Ba3Ca2Si2N6 (C2/c)
functional: r²SCAN
highest mode slope: 8.3 cm-1/GPa
highest mode Gruneisen parameter: 0.83
least Gruneisen parameter of modes from 50 cm-1: 0.37
bulk modulus: 83 GPa

chalcopyrite CuGaTe2
functional: r²SCAN+rVV10
highest mode slope: 5.3 cm-1/GPa
highest mode Gruneisen parameter: 1.46
least Gruneisen parameter of modes from 50 cm-1: -1.3
bulk modulus: 58 GPa
experimental value: bulk modulus 51.5 GPa (from speeds of sound)

cubic MgHfRh2 (Fm-3m, #225)
functional: r²SCAN
highest mode slope: 2.8 cm-1/GPa
highest mode Gruneisen parameter: 1.58
least Gruneisen parameter of modes from 50 cm-1: 1.58
bulk modulus: 171 GPa

cubic Sr6Al7O16 (I-43d, #220)
functional: r²SCAN
highest mode slope: 9.7 cm-1/GPa
highest mode Gruneisen parameter: 1.10
least Gruneisen parameter of modes from 50 cm-1: -4.8
bulk modulus: 100 GPa

monoclinic MnP2O6 (C2/c, #15)
functional: r²SCAN+U
highest mode slope: 6.0 cm-1/GPa
highest mode Gruneisen parameter: 0.25
bulk modulus: 55 GPa

monoclinic Na3ErCl6 (P2_1/c, #14)
functional: r²SCAN+rVV10
highest mode slope: 7.2 cm-1/GPa
highest mode Gruneisen parameter: 0.64
least Gruneisen parameter of modes from 50 cm-1: 0.0
bulk modulus: 25 GPa

tetragonal Zn2GeSiN4 (I-4, #82)
functional: r²SCAN
highest mode slope: 4.6 cm-1/GPa
highest mode Gruneisen parameter: 1.11
least Gruneisen parameter of modes from 50 cm-1: 0.54
bulk modulus: 202 GPa

alpha-TeO2
functional: r²SCAN
highest mode slope: -0.6 cm-1/GPa
highest mode Gruneisen parameter: -0.03
least Gruneisen parameter of modes from 50 cm-1: -0.11
bulk modulus: 40 GPa
experimental value: bulk modulus 46 GPa

orthorhombic CaPdIn (Pnma, #62)
functional: r²SCAN
highest mode slope: 4.8 cm-1/GPa
highest mode Gruneisen parameter: 1.71
least Gruneisen parameter of modes from 50 cm-1: 0.8
bulk modulus: 67 GPa

Ba2CoB6O12 (R-3)
functional: r²SCAN+U
highest mode slope: 4.9 cm-1/GPa
highest mode Gruneisen parameter: 0.20
least Gruneisen parameter of modes from 50 cm-1: -0.18
bulk modulus: 64 GPa

tetragonal Rh3P2 (P-4m2, #115)
functional: r²SCAN
highest mode slope: 2.3 cm-1/GPa
highest mode Gruneisen parameter: 1.20
least Gruneisen parameter of modes from 50 cm-1: 1.2
bulk modulus: 219 GPa

half-Heusler ZrCoBi
functional: r²SCAN
highest mode slope: 3.3 cm-1/GPa
highest mode Gruneisen parameter: 1.99
least Gruneisen parameter of modes from 50 cm-1: 1.71
bulk modulus: 131 GPa

MgZnSeS (R3m)
functional: r²SCAN
highest mode slope: 9.2 cm-1/GPa
highest mode Gruneisen parameter: 1.64
least Gruneisen parameter of modes from 50 cm-1: -1.5
bulk modulus: 62 GPa

monoclinic BaV3O8 (P2_1/m, #11)
functional: r²SCAN+U
highest mode slope: 2.3 cm-1/GPa
highest mode Gruneisen parameter: 0.15
bulk modulus: 68 GPa

monoclinic SrV2O6 (C2/c, #15)
functional: r²SCAN
highest mode slope: 4.8 cm-1/GPa
highest mode Gruneisen parameter: 0.13
bulk modulus: 28 GPa